DFT results

tetragonal YHfRh₂ (P4/mmm, #123)
functional: r2SCAN meta-GGA
bulk elastic modulus: 144 GPa

MgZrTiO5 (Cmc21)
functional: r2SCAN meta-GGA
remark: doubtful
harmonic mean of the directional hole effective masses: 1.194 mₑ

beta-vanadyl phosphate (Pnma, #62), T/K = 600
functional: r2SCAN meta-GGA
phonon frequency at 50% of cumulative κ_lat (grain size 100 nm): 91 cm⁻¹
phonon frequency at 90% of cumulative κ_lat (grain size 100 nm): 445 cm⁻¹

orthorhombic CrMnAlB₂ (Amm2, #38)
functional: r2SCAN meta-GGA
DOS(EF): 0.39 per eV per atom

triclinic C₈H₁₀Cl₂O₂Ru (P-1, #2)
functional: r2SCAN+rVV10
energy above the ground-state hull: 176 meV atom⁻¹
cohesive energy: 4.65 eV/atom
ρ: 2.25 g/cm³

tetragonal Ti₂Ni₂AlBi (I-42d, #122), Te(Bi) defect, at the chemical potential limit most favorable to the defect
functional: r2SCAN with HSE06 band edges
formation energy in the +1 charge state with the Fermi level at the valence band maximum: -0.16 eV
formation energy in the 0 charge state with the Fermi level at the valence band maximum: 0.49 eV

monoclinic Rb₃CaCe₂Se₆ (C2/m, #12)
functional: r2SCAN+rVV10
Ce–Se nearest-neighbor distance: 2.92 Å
Ca–Se nearest-neighbor distance: 2.99 Å
Rb–Se nearest-neighbor distance: 3.40 Å

C6H3Cl2NO2 (P21/m)
functional: HSE06+D3(BJ)
mean atomic volume: 12.9 Å³/atom
measured: volume 13.26 Å³/atom (293 K, diffraction)

tetragonal ordered NaBeAs₀.₂₅P₀.₇₅ (I4mm, #107), under an applied pressure of 9 GPa
functional: DFT (PBEsol)
wavenumber of the lowest-lying optical phonon at the Brillouin zone centre (negative if imaginary): 144.8 cm⁻¹
orientationally averaged electronic relative permittivity εr,∞: 7.678
n∞ (orientational average): 2.771

TiNb3C2P2 (P3m1), (11-20) surface, 8.1 Å film
functional: v2-sregTM
calculated electronic band gap: 0.00 eV

tetragonal Ba₂HfNbN₄ (P4mm, #99)
functional: r2SCAN meta-GGA
ρλ along the worst axis: 30.7 ×10⁻¹⁶ Ω m²

tetragonal BeGaAlSe₄ (I-4, #82)
functional: r2SCAN meta-GGA
phonon free energy Fph(50 K): 41 meV atom⁻¹
phonon free energy Fph(100 K): 38 meV atom⁻¹
phonon free energy Fph(200 K): 21 meV atom⁻¹
phonon free energy Fph(298 K): -5 meV atom⁻¹
phonon free energy Fph(600 K): -126 meV atom⁻¹
phonon free energy Fph(1000 K): -345 meV atom⁻¹

Ag2ZnGeTe4 (I-4)
functional: r2SCAN+rVV10
κL along a at room temperature (BTE, r2SCAN): 1.24 W m-1 K-1
b-axis κl at room temperature obtained by solving the BTE with the r²SCAN functional: 1.24 W m-1 K-1
κL,c(300 K) from DFT (r2SCAN) + phonon BTE: 1.16 W m-1 K-1
phonon mean free path at 50% cumulative lattice thermal conductivity at room temperature (BTE, r2SCAN): 45.2 nm
directionally averaged lattice thermal conductivity κl at room temperature for a monoisotopic composition (Peierls–Boltzmann equation, r2SCAN): 1.22 W m-1 K-1
four-phonon scattering rate of heat-carrying phonons normalized to their total rate at room temperature (Boltzmann equation, r2SCAN functional): 26.4 %

monoclinic MgMnV₂O₆ (Cm, #8)
functional: r2SCAN+U
mean Mg Bader volume: 5.0 Å^3
mean Mn Bader volume: 12.3 Å^3
mean V Bader volume: 7.2 Å^3
mean O Bader volume: 15.1 Å^3

monoclinic CeU₃Np₂S₆ (C2/m, #12)
functional: r2SCAN meta-GGA
Js: 0.054 T
spin polarization P at the Fermi energy: -9 %

Ca4BiSbO (I4mm), (110) surface, ending in half a plane of Ca over Ca2BiSbO, from the bulk band edges
functional: HSE06 hybrid DFT
CBM depth below vacuum: 1.23 eV

rhombohedral Ba₂NF (R-3m, #166), (10-10) facet, 3.4 Å thick film
functional: HSE06 hybrid DFT
remark: doubtful: it includes the strain energy of another functional's geometry
surface energy: 0.55 J/m²

hexagonal LaAuGe (P-6m2, #187)
functional: r2SCAN meta-GGA
DOS(EF): 0.61 per eV per atom

tetragonal BaRu₆O₁₂ (P4/n, #85)
functional: r2SCAN meta-GGA
avg. on-site spring constant k of Ba: 54 N/m
avg. on-site spring constant k of Ru: 438 N/m
avg. on-site spring constant k of O: 226 N/m

triclinic C₄₀H₂₄F₄N₂O₈Ru₂ (P-1, #2)
functional: r2SCAN+rVV10
electric field gradient Vzz at N: -6.57 ×10²¹ V/m²
quadrupole asymmetry parameter for nitrogen: 0.09
modulus of the nitrogen nuclear quadrupole coupling e²Qq/h: 3.25 MHz
highest N NQR frequency: 2.50 MHz
electric field gradient Vzz at Ru: 3.97 ×10²¹ V/m²
quadrupole asymmetry parameter for ruthenium: 0.27

rhombohedral CsAmS₂ (R-3m, #166)
functional: r2SCAN+rVV10
CIELAB lightness L*: 52
a* (CIELAB colour): -1
b*: 6
metric chroma C*ab: 6

monoclinic RbPbMnCl₅ (C2/c, #15)
functional: r2SCAN+U+rVV10
calculated Eg (direct): 4.09 eV
calculated energy gap including spin-orbit interaction: 3.40 eV

hexagonal PbY₃N₂ (P6₃/mmc, #194), (10-10) facet
functional: r2SCAN meta-GGA
WF: 2.83 eV

Y2Ni2Si (C2/c)
functional: r2SCAN meta-GGA
unscreened plasma energy of the conduction electrons: 2.34 eV
lowest bare plasma energy over all polarisations: 2.07 eV
lowest plasmon excitation energy: 14.76 eV
Q_LSP (−ε′/ε″) at 633 nm: 0.15
solar absorptance at zero transmittance: 43 %
T_lum (film thickness 10 nm): 29 %